Calculated properties

When the (10-10) facet of Ti2ZnN MAX phase (Ti2Zn termination above Ti2Zn) is calculated with r²SCAN, the workfunction is 3.87 eV.
We ran GGA-PBEsol on Co1 Fe2 Se4 in C2/m, #12 and found that its ΔE_f is -0.31 eV/atom.
When C13SbN2H11Br2 in Cm, #8 is calculated with r2SCAN+rVV10, the volume per atom is 12.0 Å³ per atom. As measured, it has a volume of 12.23 Å³/atom (120 K, diffraction).
When C6H6B2O4F2 in P-1, #2 is calculated with r2SCAN+rVV10 shifted to the HSE06 gap, the direct absorption onset at α = 1 μm⁻¹ is 3.85 eV, the theoretical blueshift of the absorption onset from the bandgap is 0.01 eV, the direct absorption onset at α = 10 μm⁻¹ is 4.15 eV, the absorption coefficient at 589 nm from direct transitions is 0.00 per μm and the photovoltaic efficiency limit of a 0.5 μm film from direct optical transitions is 0.2 %.